DFT results

Calculations on TcNiBi2O6 (P21/c) with r2SCAN+U shifted to the HSE06 gap yield a computed absorption edge offset above Eg of 0.91 eV, an absorption threshold for vertical transitions at α = 10 μm⁻¹ of 3.52 eV, a direct-transition absorption coefficient α(589 nm) of 0.00 per μm and a η_max of an ideal 0.5 μm thick solar cell (direct transitions only) of 2.7 %. With r2SCAN+rVV10, we obtain for Ba3InSb3 (Pnma) a valence-band separation Ev1 − Ev2 of 0.00 eV. Calculations on CaMg8 (I4/mmm) with DFT (r2SCAN) yield a Drude plasma energy ħΩ_p of 5.64 eV, a square root of the mean-square Fermi velocity of 8.11 ×10⁵ m/s, a resistivity–mean free path product (ρλ) of 13.2 ×10⁻¹⁶ Ω m², an ωp,min of 5.39 eV, a largest principal plasma frequency of 6.12 eV and a resistivity–mean free path product along the best axis of 11.5 ×10⁻¹⁶ Ω m². Calculations on PaHg3Se2Br6 (C2/m) with r2SCAN+rVV10 yield an average atomic basin volume of mercury from Bader analysis of 29.2 Å³, an average atomic basin volume of protactinium from Bader analysis of 18.9 Å³, an average atomic basin volume of selenium from Bader analysis of 32.1 Å³ and an average atomic basin volume of bromine from Bader analysis of 36.7 Å³. Calculations on MoAl12 (Im-3) with DFT (r2SCAN) yield a high-energy cut-off of the phonon spectrum of 47 meV. With DFT (r2SCAN), we obtain for Ir4La3Ge4 (Immm) a (ρλ)_max (worst transport axis) of 47.5 ×10⁻¹⁶ Ω m². Calculations on Ga2NiS4 (P-3m1) with r2SCAN+rVV10 and PBEsol+U yield a static dielectric constant of 9. With hybrid DFT (HSE06), we obtain for GaBiTe (Cm) a computed E_gap of 0.6 eV. Calculations on GaZnRu2Sc4 (R-3m) with DFT (r2SCAN) yield an elastic stiffness constant C11 of 190 GPa, an elastic stiffness constant C12 of 89.8 GPa, an elastic stiffness constant C13 of 79.5 GPa, an elastic stiffness constant C33 of 199 GPa, an elastic stiffness constant C44 of 40.7 GPa and an elastic stiffness constant C14 of -13.3 GPa. Calculations on the point defect Cl_O in tilasite (CaMgAsO4F) (8f site at (0.18, 0.44, 0.92), most favorable growth conditions for the defect) with r2SCAN with HSE06 band edges yield a formation energy (charge +1, Fermi level at VBM) of -1.50 eV, a formation energy (charge 0, Fermi level at VBM) of 2.78 eV and a formation energy (charge -1, Fermi level at VBM) of 6.72 eV. With r2SCAN+rVV10, we obtain for CaN2F2 (C2/m) a hull distance of 123 meV per atom, an atomization energy per atom of 5.18 eV per atom and a density ρ of 2.12 g/cm³. Calculations on Ca3AsBrCl2 (P4/mmm) with BLYP yield a G_VRH of 23.14 GPa, an isotropic Young's modulus in the Voigt–Reuss–Hill (VRH) scheme of 56.75 GPa, an elastic stiffness constant C11 of 73.90 GPa, an elastic stiffness constant C12 of 13.03 GPa and an elastic stiffness constant C13 of 14.37 GPa. Calculations on C11H7BF9N3 (P21) with r2SCAN+rVV10 yield a computed E_gap of 4.1 eV. With DFT (r2SCAN), we obtain for Zn2Ir2Cr (I4/mmm) a modulus of rigidity of 86.8 GPa, a Young's modulus E of 227 GPa, a lateral contraction ratio ν of 0.31, a density ρ of 13.9 g/cm³, a bulk modulus (K) of 193 GPa and an AU of 2.9. Calculations on TiBiO3Cl (C2/m) with r2SCAN+rVV10 yield a me*[010] of 1.1 m₀, a me* (18° from [100]) of 11 m₀ and an electron effective mass along a direction 18° from the reciprocal axis c* of 41 m₀. Calculations on VRbCs2OF5 (I4mm) with r2SCAN+U yield an E(VB) − E(VB−1) in the spin channel of the valence-band maximum of 2.28 eV and a ΔE to VB top of opposite spin of 2.44 eV. With DFT (PBEsol), we obtain for Zn3PdY3Si2(10-10) surface (P-62m) (thickness t = 17.6 Å) a near-Fermi-level density of states (DOS, window half-width ≈ 0.2 eV) of 0.480 states/eV per atom. With HSE06 + spin-orbit coupling, we obtain for holes in strontium sulfoapatite (Sr10P6O24S) (remark: The holes are so heavy that they may hop rather than move in bands, which the calculation assumes) a thermopower S with 1e+18 carriers/cm³ at 600 K of 749 uV/K, a thermopower S with 1e+19 carriers/cm³ at 600 K of 550 uV/K, a thermopower S with 1e+20 carriers/cm³ at 600 K of 351 uV/K and a thermopower S with 1e+21 carriers/cm³ at 600 K of 142 uV/K. Calculations on Ga5C3N (P63mc) (at the lattice parameters of Al5C3N) with hybrid DFT (HSE06) yield a computed minimum direct energy gap of 1.712 eV. Calculations on C10H12N2 (P21/c) with r2SCAN+rVV10 yield a mean atomic volume of 8 Å3/atom. Measurements on it find a volume of 9.28 Å³/atom (298 K, diffraction). With r2SCAN+rVV10, we obtain for MnIr(110) (P4/mmm)/LaN(100) (Fm-3m) a minimum distance across the interface d_min of 2.03 Å and an interface dipole potential of 2.28 eV. With r2SCAN+rVV10 with HSE06 band edges, we obtain for C2/c GdNbO4(110) on P-4m2 HgCdTe2(100) [zincblende (110)] (remark: 4f levels left out) a valence-band edge of the film above that of the substrate of -2.16 eV and a conduction-band edge of the film above that of the substrate of 2.59 eV. With DFT (r2SCAN), we obtain for Sr2Mg5Au3 (Cmc21) a Sr 4d partial density of states at the Fermi level per eV per Sr atom of 0.87 and an Au 5d partial density of states at the Fermi level per eV per Au atom of 0.044. Calculations on the point defect Sn_Ge in Zn2GeO4 (I41/amd) (on 1 of 4 sublattice sites) with DFT (PBEsol) yield a ΔE_sub of 0.7 eV. Calculations on DyNiSb(110) (F-43m)/SnO2(110) (P42/mnm) with r2SCAN+rVV10 yield an interfacial work of separation of 1.84 J m-2, a minimum distance across the interface d_min of 2.13 Å and an interface dipole potential of -1.94 eV. Calculations on Pt3FeV12 (Pmmm) with DFT (r2SCAN) yield a N(EF) of 0.85 per eV per atom. Calculations on BiLi2AsO6 (C2) with WC (remark: doubtful) yield a directional harmonic mean hole mass ⟨1/mh*⟩⁻¹ of 2.541 m₀. With DFT (r2SCAN), we obtain for AlSb2O6 (P321) a L* value of 40, a CIELAB a* of -13, a yellowness (b*) of -1 and a CIE 1976 a,b chroma of 13. Calculations on Al2IrRhCa (P4/nmm) with DFT (r2SCAN) yield a mean atomic volume of 18 Å3/atom. With DFT (r2SCAN), we obtain for Rh5Ba2As4 (Fmmm) an average interband contribution to Im(ε) in the 800–2500 nm range of 29. Calculations on the 121Sb Mössbauer spectrum of La4SiSbN (Cmcm) with r2SCAN+rVV10 yield a Sb isomer shift relative to InSb of 1.45 mm/s, a quadrupole coupling eQV_zz at the Sb site of -2.26 mm/s, a Vzz at the Sb nucleus of 5.15 ×10²¹ V/m² and a (Vxx − Vyy)/Vzz at the Sb site of 0.48. With DFT (r2SCAN), we obtain for Fe2La2S5 (Cmc21) a modulus of rigidity of 34.2 GPa, a Young's modulus E of 89.5 GPa, a lateral contraction ratio ν of 0.31, a density ρ of 4.90 g/cm³, a bulk modulus (K) of 77.5 GPa and an AU of 0.11. Measurements on Fe2La2S5 (Cmc21) find a density of 4.84 g/cm³ (orthorhombic, X-ray density, X-ray diffraction).